r2SCAN+rVV10 shifted to the HSE06 gap run on C₁₁H₁₁CuN₃O₈ (P1̄) finished: n_∞ = 1.76, ε_∞ = 3.08, index of refraction n for 589 nm light = 1.81, static electronic birefringence = 0.378, birefringence (λ = 589 nm) = 0.443, V_d = 17
r2SCAN+rVV10 shifted to the HSE06 gap run on K₃Ca₂UTe₆ (C2/m) finished: n_∞ = 2.52, ε_∞ = 6.37, index of refraction n for 589 nm light = 2.48, static electronic birefringence = 0.167, birefringence (λ = 589 nm) = 0.323, optical absorption edge at 1 μm⁻¹ (direct transitions only) = 1.64 eV
r2SCAN+rVV10 shifted to the HSE06 gap run on C12H8CdN8 (C2/c) finished: n_∞ = 1.96, ε_∞ = 3.82, index of refraction n for 589 nm light = 2.04, static electronic birefringence = 0.702, birefringence (λ = 589 nm) = 0.816, V_d = 14
r2SCAN+rVV10 shifted to the HSE06 gap run on SO2 (Aea2) finished: n_∞ = 1.66, ε_∞ = 2.77, index of refraction n for 589 nm light = 1.70, static electronic birefringence = 0.163, birefringence (λ = 589 nm) = 0.179, V_d = 29 [expt.: SO2 (Aea2): refractive index 1.48 (film, at 670 nm, 85 K, two-angle laser interferometry)]
r2SCAN shifted to the HSE06 gap run on K₃OsO₄(OH)₂ (P2₁/m) finished: n_∞ = 1.86, ε_∞ = 3.47, index of refraction n for 589 nm light = 2.03, static electronic birefringence = 0.150, birefringence (λ = 589 nm) = 0.259, optical absorption edge at 1 μm⁻¹ (direct transitions only) = 2.17 eV
r2SCAN+U shifted to the HSE06 gap run on SrNi₂Ti₂O₇ (Fmm2) finished: n_∞ = 2.17, ε_∞ = 4.71, index of refraction n for 589 nm light = 2.24, static electronic birefringence = 0.057, birefringence (λ = 589 nm) = 0.065, V_d = 23
r2SCAN shifted to the HSE06 gap run on Li₅GaGe₂O₈ (P2₁) finished: n_∞ = 1.67, ε_∞ = 2.80, index of refraction n for 589 nm light = 1.69, static electronic birefringence = 0.014, birefringence (λ = 589 nm) = 0.016, V_d = 49
r2SCAN shifted to the HSE06 gap run on Sm(HCO2)3 (R3m) finished: n_∞ = 1.70, ε_∞ = 2.90, index of refraction n for 589 nm light = 1.72, static electronic birefringence = 0.018, birefringence (λ = 589 nm) = 0.022, V_d = 54